Computed values

M06-SX predicts that Sr2Ta2O7 (space group Cmc21, orthorhombic) (biaxial ε_∥ = +2%, (001) plane) has a theoretical E_gap of 4.88 eV. Measurements on unstrained Sr2Ta2O7 (Cmcm) find a band gap of 4.6 eV.
HSE06 hybrid DFT predicts that C10H8CdCl2N2 (space group Pban, orthorhombic) has a theoretical E_gap of 3.94 eV.
HSE06 hybrid DFT gives Eu4CmO(BO3)3 (space group Cm) a theoretical E_gap of 1.76 eV.
DFT (PBEsol) gives Mg4Se3Te (space group Cm, monoclinic) a theoretical E_gap of 1.95 eV.
HSE06 hybrid DFT predicts that TiCoRuAl (space group F-43m, cubic) has a theoretical E_gap of 0.82 eV.
HSE06 hybrid DFT predicts that KRbLi2Te2 (space group P4mm) has a theoretical E_gap of 3.14 eV.
r2SCAN meta-GGA gives Y2Rh3IrGa4 (space group P-4m2, tetragonal) a theoretical E_gap of 0.00 eV.
r2SCAN meta-GGA predicts that TlRuO3 (space group Fd-3m, cubic) has a theoretical E_gap of 0.00 eV.
LDA (VWN) gives TiRu2 (space group Fd-3m, cubic) (fixed TiCo2 cell) a theoretical E_gap of 0.00 eV.
vdW-DF2 gives ilmenite-type NiTiO3 (uniaxially strained by -2% along [0001]) a theoretical E_gap of 1.06 eV.
GW (G0W0 from r2SCAN) predicts that CaMn(SO4)2 (space group C2/m, monoclinic) has a theoretical E_gap of 7.44 eV.
r2SCAN meta-GGA gives Ta3Cu (space group Pm-3n) a theoretical E_gap of 0.00 eV.
optB88-vdW gives Nb5Mo3 (space group Pmm2, orthorhombic) a theoretical E_gap of 0.00 eV.
r2SCAN meta-GGA predicts that Ba2TiO4 (space group I4/mmm, tetragonal) has a theoretical E_gap of 2.20 eV.
HSE06 hybrid DFT gives Ba2CaPuO6 (space group C2/m, monoclinic) a theoretical E_gap of 2.67 eV.
r2SCAN meta-GGA predicts that NaCuO2 (space group C2/m, monoclinic) has a theoretical E_gap of 0.86 eV.